DFT results

1. TlVI₄ (P-1): DFT-HSE06 maximum absolute local magnetic moment on V (atomic-sphere integration) 2.02 Bohr magnetons
2. LaRh2Ge2 (P4/nmm): DFT-r2SCAN shear modulus μ 49.1 GPa, elastic modulus 132 GPa, Poisson coefficient 0.34, mass density 8.75 g cm⁻³, incompressibility K 140 GPa, universal anisotropy index (5G_V/GR + KV/KR − 6) 0.13
3. K₃H₂F (Immm), pressure: 3 GPa: DFT-r2SCAN static dielectric constant κ 5
4. LaAuO₂ (Pnnm), ε_biax = +1.5% in the (010) plane, all other strains zero: DFT-HSE06 calculated band gap 3.5 eV
5. eldfellite-type NaV(SO₄)₂: r²SCAN+U mean Bader atomic volume of sodium 9.1 Å^3, mean Bader atomic volume of vanadium 7.9 Å^3, mean Bader atomic volume of sulfur 3.5 Å^3, mean Bader atomic volume of oxygen 15.3 Å^3
6. Sc₃PdN (Pm-3m): DFT-r2SCAN L* (CIELAB colour) 69, CIELAB a* (+ red, − green) 0.00, CIELAB b* 1, C* value in CIELAB color space 1
7. CaTe₂O₅ (Pbcn): DFT-r2SCAN maximum phonon frequency 814 cm⁻¹, mean vibrational frequency 322 cm⁻¹, Debye temperature ΘD based on the mean phonon frequency ⟨ω⟩ 617 K, maximum phonon gap 73 cm⁻¹, zero-point energy (ZPE) 59.9 meV/atom, specific heat cv at 298 K 0.421 J g⁻¹ K⁻¹
8. MnCo7 (Fm-3m), at 9 GPa: WC N(E) within ~0.2 eV of EF 1.590 states/eV per atom, spin polarisation near the Fermi level 3.40 %, maximum local spin moment 1.571 Bohr magnetons
9. AlGaN₂ (P3m1), +2.4% strain along [11-20], no Poisson relaxation: DFT-PBEsol electron effective mass m* 0.22 m_e
10. Hg₃BeSe₄ (I-42m): GW (G0W0@HSE06) calculated minimum direct energy gap 1.06 eV, Z_VBM 0.76, Z(CBM) 0.78, calculated band gap including spin-orbit coupling 0.97 eV, calculated direct gap Eg,dir with spin-orbit coupling included 0.97 eV
11. YGa₂ (P6/mmm): DFT-r2SCAN plasma frequency 4.8 eV, vF,rms 0.71 ×10⁶ m/s, Allen–Dynes logarithmically averaged phonon energy 10 meV, Allen–Dynes root-mean-square phonon frequency ω2 13 meV, electron-phonon coupling constant λ times mean square phonon energy 100 meV², phonon energy at 50% of the integrated e-ph coupling strength λ 9.4 meV
12. RaReH₉ (P6₃/mmc): DFT-r2SCAN cell volume per atom 11 Å³ per atom
13. P42/mnm TaO2(100) on Fm-3m HfO2(110), fit 3: r²SCAN+rVV10 shortest interatomic distance across the interface 1.85 angstrom, interface dipole (ID) 2.67 eV
14. Sc5HfAl4 (P4/mmm): DFT-r2SCAN E_f -0.4 eV/atom
15. Pb₆SSe₃Te₂ (Pmm2): DFT-HSE06 calculated direct gap Eg,dir 0.717 eV, hole eff. mass (directional harmonic avg.) 0.121 m_e
16. Ag₃O (P-31m), p-type carriers: HSE06 + spin-orbit coupling peak thermoelectric power factor per relaxation time at room temperature 11 ×10¹⁰ W/(m K² s), peak thermoelectric power factor per relaxation time at 600 K 29 ×10¹⁰ W/(m K² s), peak thermoelectric power factor per relaxation time at 900 K 42 ×10¹⁰ W/(m K² s)
17. Pt2Ag5Au5 (C2/m): DFT-r2SCAN nearest-neighbour Ag–Au distance 2.82 angstrom, dNN(Ag–Ag) 2.83 angstrom, nearest-neighbour Pt–Au distance 2.83 angstrom
18. CaTbCuSe₂S (Cmcm): DFT-HSE06 (remark: 4f levels left out) calculated minimum direct energy gap 2.23 eV
19. Y₂TiFeSi₂ (P-4m2): DFT-r2SCAN elastic stiffness constant C11 141 GPa, elastic stiffness constant C12 77.7 GPa, elastic stiffness constant C13 60.1 GPa, elastic stiffness constant C33 150 GPa, elastic stiffness constant C44 60.8 GPa, elastic stiffness constant C66 91.8 GPa
20. hexagonal WS₂(0001)/rhombohedral KDyS₂(0001) interface: r²SCAN+rVV10 interfacial work of separation 0.268 J/m^2, shortest interatomic distance across the interface 3.14 angstrom, interface dipole (ID) 2.24 eV
21. Rb₂Hg₃UBr₆ (C2/m): r²SCAN+rVV10 distance to the convex hull 138 meV/atom, cohesive energy per atom 2.82 eV/atom, mass density 5.42 g cm⁻³
22. Ti₂PtZn₂ (I4/mmm): DFT-r2SCAN elastic stiffness constant C11 264 GPa, elastic stiffness constant C12 61.2 GPa, elastic stiffness constant C13 100 GPa, elastic stiffness constant C33 190 GPa, elastic stiffness constant C44 107 GPa, elastic stiffness constant C66 57.4 GPa
23. Fe3Co (P4/nmm): DFT-r2SCAN unscreened Drude ħω_p 6.37 eV, smallest eigenvalue of the unscreened plasma frequency tensor 6.15 eV, ħω of the lowest plasmon 7.03 eV, −ε′/ε″ (633 nm) 0.12, solar absorptance αs (opaque) 38 %, light transmittance τv of a 10 nm layer 25 %
24. xenon tetrafluoride (P2₁/c): r²SCAN+rVV10 bulk modulus B0 18 GPa
25. Fe3(SO4)2(OH)5·2H2O (P1): r²SCAN+U+rVV10 elastic stiffness constant C24 -3.7 GPa, elastic stiffness constant C25 -8.9 GPa, elastic stiffness constant C26 -21.1 GPa, elastic stiffness constant C34 0.1 GPa, elastic stiffness constant C35 -18.1 GPa, elastic stiffness constant C36 -7.6 GPa
26. RuBi₂ (Pnnm): DFT-HSE06 cell volume per atom 23 Å³ per atom
27. CrNi₁₅Cu₄ (P4/mmm): DFT-r2SCAN average Bader charge of Cr 0.87 e, average Bader charge of Ni -0.07 e, average Bader charge of Cu 0.04 e
28. SrBiMn₂O₆ (Cm): r²SCAN+U Drude plasma energy ħΩ_p 3.15 eV, RMS Fermi velocity 6.37 ×10⁵ m/s, resistivity–mean free path product (ρλ) 31.9 ×10⁻¹⁶ Ω m², lowest plasma frequency ωp 3.00 eV, ωp,max 3.39 eV, product of resistivity and electron mean free path along the most favourable axis 30.6 ×10⁻¹⁶ Ω m²
29. CsCu2Br3 (Cmcm): DFT-HSE06 calculated band gap 3.1 eV [observed: optical gap = 3.89 eV (powder, photoluminescence excitation peak at room temperature)]
30. ilmenite-type zinc metatitanate, ε_biax = +2.4% in the (0001) plane, all other strains zero: PET-OMat-S (machine-learned potential) energy difference ΔE with respect to the unstrained lattice 16.58 meV/atom, average of the two in-plane principal stresses (tension taken as positive) 9.837 GPa
31. PtCr₂O₈ (C2/m), p-type carriers: r²SCAN + spin-orbit coupling (remark: The undoped crystal's own electrons and holes change the coefficient by 10 μV/K or more up to 10¹⁹ per cm³ at 900 K, and the second set's often at heavier doping and lower temperature too. Those values, of which some even have their sign reversed, hang on the gap, and on giving electrons and holes the same relaxation time. r2SCAN usually makes a gap too narrow. HSE06 gives these bands a gap of 2.12 eV) Seebeck coefficient at room temperature and a carrier concentration of 1e+18 cm⁻³ 702 μV K⁻¹, Seebeck coefficient at room temperature and a carrier concentration of 1e+19 cm⁻³ 504 μV K⁻¹, Seebeck coefficient at room temperature and a carrier concentration of 1e+20 cm⁻³ 306 μV K⁻¹, Seebeck coefficient at room temperature and a carrier concentration of 1e+21 cm⁻³ 114 μV K⁻¹
32. Ti₂MoC (C2/m), using the Ti₂NbC cell parameters: DFT-HSE06 N(E) within ~0.2 eV of EF 0.841 states/eV per atom, ⟨vF⟩ 3.322 10⁵ m/s